Simulation summary

Calculations on the yttrium nickel boride YNiB4 [I4/mmm, tetragonal] with DFT-r2SCAN yield a calculated density of 5.28 g/cm³, an E_compound − E_competing phases of -32 meV per atom, a cohesive energy of 6.22 eV per atom and a density of states at the Fermi level of 0.28 per eV per atom.
Calculations on the lithium silver bismuth selenide Li2AgBiSe3 [P-1, triclinic] with G0W0 from r²SCAN (with r²SCAN's spin-orbit coupling added) yield a minimum vertical band gap from one-shot GW with spin-orbit coupling of 1.78 eV and a computed energy of the minimum direct gap above Eg in G₀W₀ with SO coupling of 0.05 eV.
Calculations on intermetallic LaIr2Be2 [I4/mmm, tetragonal] with DFT-r2SCAN yield a calculated density of 10.75 g/cm³, a cohesive energy of 5.83 eV per atom and a density of states at the Fermi level of 0.38 per eV per atom.
With DFT-HSE06, we obtain for the copper scandium oxide CuScO2 [P2/c, monoclinic] a computed bandgap energy of 2.9 eV. As measured, CuScO2 (phase not stated) has an optical gap of 3.3 eV.
Calculations on the strontium lanthanum manganese oxide SrLaMnO4 [I4mm, tetragonal] with r²SCAN+U (remark: the magnetic order is undecided) yield a magnetization of 0.49 T, a magnitude of the spin polarization at the Fermi level of 100 % and an energy of the lowest non-ferromagnetic order relative to the ferromagnetic state of 2 meV per magnetic atom.
Calculations on the barium strontium manganese phosphide BaSrMn2P4 [Amm2, orthorhombic] with DFT-r2SCAN yield a largest local moment of 3.74 μ_B, a magnetization of 0.00 T and an energy of the lowest non-ferromagnetic order relative to the ferromagnetic state of -530.8 meV per magnetic atom.
With DFT-PBEsol, we obtain for AlBP2 [P3m1] (remark: doubtful: the gap is so narrow that the bands may be inverted) an average electron effective mass of 0.28 mₑ.
Calculations on the scandium tantalum oxide ScTaO4 [I-4m2, tetragonal] (temperature: 300) with Boltzmann equation in PET-OMAD, on a structure that the potential relaxed and DFT didn't yield an average lattice thermal conductivity at 300 K from the Boltzmann transport equation with a machine-learned potential of 11.66 W/m·K, a κph at 300 K along the most thermally conductive direction, from the BTE using a machine learning potential (MLP) of 14.82 W/m·K, a lattice contribution to the thermal conductivity at 300 K, minimized over direction (Boltzmann equation, ML interatomic potential) of 5.36 W/m·K, a ratio of largest to smallest principal lattice thermal conductivity at 300 K from the phonon Boltzmann equation with a machine-learnt potential of 2.77, a mean lattice contribution to the thermal conductivity at 300 K with all elements monoisotopic (Boltzmann equation, machine-learnt potential) of 11.67 W/m·K and an average phonon linewidth-to-frequency ratio at 300 K from the Boltzmann transport equation with a machine-learned interatomic potential of 2.1 %.
With DFT-r2SCAN, we obtain for Cs2GeLi2O4 [P-1, triclinic] a total magnetic moment per atom of 0.0 μ_B/atom.
Calculations on Y2O2Te [I4/mmm] with DFT-r2SCAN yield a calculated density of 5.84 g/cm³, an E_compound − E_competing phases of -108 meV per atom and a cohesive energy of 6.49 eV per atom.
Calculations on the tantalum niobium sulfide Ta7NbS2 [P4/nmm, tetragonal] with r²SCAN+rVV10 yield a total magnetic moment per atom of 0.0 μ_B/atom.
Calculations on Ga2Ge2O7 [C2/c, monoclinic] with DFT-PBE yield a volume of 13 Å³/atom.
Calculations on intermetallic Ag3Pd [Pm-3m, cubic] with PET-OMAD-S (machine-learned potential) yield an isotropic shear modulus μ (Hill approximation) of 41.17 GPa, a Young's modulus E in the Hill approximation of 111.7 GPa, a maximum phonon frequency at Γ (simulation cell) of 190.2 cm^-1, a mixing energy relative to Ag and Pd in the Fm-3m structure of -41.01 meV per atom, a Hill-averaged Poisson ratio of 0.357 and a polycrystalline longitudinal sound velocity of 4.076 km s⁻¹.
Calculations on a sheet of rhombohedral BiI3 [R-3] (1 layer) with PET-OMAD-S+D3(BJ) (machine-learned potential) yield a cleavage energy Ecl of 0.4 J m-2.
Calculations on Br3I5Rb2Tl2 [P4mm, tetragonal] with DFT-r2SCAN yield a volume of 44 Å³/atom.
With GW (G0W0 from PBE), we obtain for AlAsGa2P2 [P3m1, trigonal] a computed minimum direct energy gap of 2.222 eV.
With DFT (LDA), we obtain for intermetallic Y3Mg2Tl [P-3m1, trigonal] an incompressibility of 56 GPa.
Calculations on the hafnium cobalt boride HfCo3B [Pm-3m, cubic] with DFT-r2SCAN yield a total magnetic moment per atom of 0.0 μ_B/atom.
Calculations on BC2V [P63mc, hexagonal] with PET-OMat-S (machine-learned potential) yield a lowest optical phonon frequency at Γ (imaginary shown as negative) of -86.31 cm^-1.
With DFT-HSE06, we obtain for CsAgCl2 [Cmcm] a volume of 31 Å³/atom. When it is measured, the volume is 29.84 Å³/atom (diffraction).
With the Wannier-Mott model (on r²SCAN's masses and permittivity), we obtain for the sodium mercury tin sulfide Na2HgSnS4 [I-4, tetragonal] an effective Bohr radius of the Mott-Wannier exciton of 11.5 Å and a Wannier-Mott exciton binding energy of 0.135 eV.
Calculations on Zr2Pt2BeSi [Pmc21] with DFT-r2SCAN yield a volume of 16 Å³/atom.
Calculations on intermetallic ErRh2Cd [Fm-3m, cubic] (element: H) with DFT-r2SCAN yield a mean binding energy of the H atoms taken up on filling of 0.34 eV.
With DFT-r2SCAN, we obtain for FeSi [Pm-3m] a volume of 10 Å³/atom.
With DFT-PBEsol, we obtain for Ge an incompressibility of 68 GPa. Experiment gives Ge (Fd-3m) a bulk modulus of 75.2 GPa (single crystal, 298 K, from single-crystal stiffnesses).
Calculations on the tungsten osmium boride WOsB4 [P-6m2, hexagonal] with DFT-r2SCAN yield a computed bandgap energy of 0.0 eV.
Calculations on intermetallic Zr5NiAl2 [I4/mcm, tetragonal] with r²SCAN+rVV10 yield a volume of 20 Å³/atom.
With DFT-r2SCAN, we obtain for the cesium lithium fluoride CsLi2F3 [Cmc21, orthorhombic] an ε_elec from r2SCAN of 2.20.
With PET-OMat-S (machine-learned potential), we obtain for tetragonal As2BaNi2 [I4/mmm, tetragonal] a lowest optical phonon frequency at Γ (imaginary shown as negative) of -49.40 cm^-1.
With DFT-r2SCAN, we obtain for SrCu2 [P6/mmm] a lowest principal value of ρe-ph at 300 K from the r2SCAN functional of 6.48 μΩ cm, a ratio of the largest to the smallest principal resistivity calculated with r2SCAN of 1.92, a phonon-limited resistivity at 77 K from the Ziman formula (r2SCAN) of 1.45 μΩ cm, a phonon-limited temperature coefficient of resistivity α (r2SCAN, 300 K) of 0.35 % per K, a r2SCAN Drude scattering time τ at 300 K of 23.0 fs and an unscreened plasma frequency ωp from the r²SCAN functional of 5.25 eV.
Calculations on the calcium indium antimonide CaIn2Sb2 [P63/mmc, hexagonal] with r²SCAN+rVV10 yield an energy released on N2 uptake of 0.47 eV per molecule.
Calculations on the cesium thallium iron fluoride Cs4Tl3Fe2F11 [I4/mmm, tetragonal] with r²SCAN+U yield a computed bandgap energy of 2.3 eV.